Simulation summary

copper phosphide Cu2P [Fm-3m, no. 225] by RPA@r2SCAN => formation energy -0.05 eV per atom
Ag3SbS2Te2 [C2] by r2SCAN => formation energy -0.11 eV per atom
LuSI [Pmmn, no. 59] by r2SCAN+rVV10 => formation energy -2.00 eV per atom
Sc-Pd compound Sc3Pd7 [C2/m, no. 12] by HSE06 (remark: doubtful: it includes the strain energy of another functional's geometry) => formation energy -1.08 eV per atom
lanthanum copper aluminum oxide La4CuAl3O12 [P-1, no. 2] by r2SCAN => formation energy -3.25 eV per atom
C9H6Br3N [P-1, no. 2] by r2SCAN+rVV10 => formation energy 0.03 eV per atom
La-Sc-Co compound LaSc3Co [Pm-3m, no. 221] by r2SCAN => formation energy -0.07 eV per atom
Bi2PdNpO8 [C2/m] by r2SCAN => formation energy -1.56 eV per atom
Ca-Y-Ga compound CaYGa3 [Cmcm, no. 63] by r2SCAN => formation energy -0.68 eV per atom
Ni-Pt-Al compound Ni2PtAl3 [P3m1, no. 156] by HSE06 => formation energy -0.42 eV per atom
sodium magnesium hydride Na2MgH4 [I4/mmm, no. 139] by optB86b-vdW => formation energy -0.26 eV per atom
Pt4S3SeTe4 [P3m1, no. 156] by r2SCAN+rVV10 => formation energy -0.01 eV per atom
C11b Cr2Al [I4/mmm] by RPA@r2SCAN => formation energy -0.13 eV per atom [lab value: formation enthalpy -32.7 kJ/mol (C11)]
rhombohedral Bi2Te3 [R-3m] by HSE06 => formation energy -0.26 eV per atom [lab value: formation enthalpy -79.21 kJ/mol (powder, 298 K, EMF of concentration cells)]
NaFeO2 (sodium ferrite) [Pna2_1, no. 33] by r2SCANh => formation energy -1.87 eV per atom [lab value: formation enthalpy -698.3 kJ/mol (orthorhombic, 298 K)]
CrP2O6 [C2/c, no. 15] by r2SCAN+U => formation energy -2.31 eV per atom